Simulation summary

Ba2Sr2SiGe [P-4m2] / vdW-DF-C09 / bulk modulus: 28 GPa
α-NaAlO2 [R-3m] / r²SCAN / bulk modulus: 150 GPa
W2CoNi4 [C2/m] / r²SCAN / bulk modulus: 261 GPa
Be [P6_3/mmc] / rev-vdW-DF2 / bulk modulus: 122 GPa [observed: bulk modulus 114 GPa (hcp, single crystal, 300 K, single-crystal XRD under compression)]
LuScO3 [P6_3cm] / r²SCAN / bulk modulus: 168 GPa
Ir3Zn [I4/mmm] / r²SCAN / bulk modulus: 301 GPa
PbSn3Te4 [Pm-3m] / r2SCAN+rVV10 / bulk modulus: 46 GPa
Sc2Al5Si [P4/mmm] / GGA-PBEsol / bulk modulus: 91 GPa
Ba3YZn4 [P4/mmm] / SevenNet-0 (machine-learned potential) / bulk modulus: 25 GPa
KAgZn3S2O2 [Cm] / SevenNet-0 (machine-learned potential) / bulk modulus: 53 GPa
Mg3RhIn [Cmcm] / r²SCAN / bulk modulus: 70 GPa
Cd2Hg2ZnTe5 [I-4m2] / Stillinger-Weber (force field) / bulk modulus: 44 GPa
MoGe [P213] / r²SCAN / bulk modulus: 201 GPa
SnNbO4 [Cm] / r²SCAN / bulk modulus: 157 GPa
CaYNi4Si4 [P4/mmm] / r²SCAN / bulk modulus: 129 GPa
Ca2AlGeAs [P2_1/m] / r²SCAN / bulk modulus: 52 GPa
ilmenite-type CaPbO3 / r2SCAN+rVV10 / bulk modulus: 121 GPa
Ca5Au4Ga [P4/mmm] / SevenNet-0 (machine-learned potential) / bulk modulus: 47 GPa
SrAuAl4Ge2 [R-3m] / r²SCAN / bulk modulus: 74 GPa
Sc6Fe2Al [Immm] / r²SCAN / bulk modulus: 70 GPa
KCdAu3(CN)6 [P312] / r²SCAN / bulk modulus: 28 GPa
NiGeTaO6 [P42nm] / r2SCAN+U / bulk modulus: 208 GPa
Ti4ZnSiN2 [P-6m2] / r²SCAN / bulk modulus: 169 GPa
Y3Zr2N4 [P-3m1] / r²SCAN / bulk modulus: 150 GPa
MgZnAl [Imma] / GGA-PBEsol / bulk modulus: 66 GPa
MgAl2GeO6 [R3] / SevenNet-l3i5 (machine-learned potential) / bulk modulus: 196 GPa
ZnMn2Se4 [Fd-3m] / r²SCAN / bulk modulus: 68 GPa
VMoC [P3m1] / r²SCAN / bulk modulus: 260 GPa
VReFe4 [F-43m] / r²SCAN / bulk modulus: 179 GPa
Tl2S [P31m] / r2SCAN+rVV10 / bulk modulus: 22 GPa
Ra2Ba4Au3Sb3 [Amm2] / r2SCAN+rVV10 / bulk modulus: 32 GPa
La3In2Ga3O12 [Ia-3d] / r²SCAN / bulk modulus: 149 GPa